Measured properties

compound, source, volume of the unit cell [Å³]
"YCr6Ge6 (HfFe6Ge6-type, P6/mmm, 13 atoms per cell, powder X-ray diffraction)", lab-measured, 191.6
"Ca2AgSi3 (Fmmm, Z = 8)", lab-measured, 1035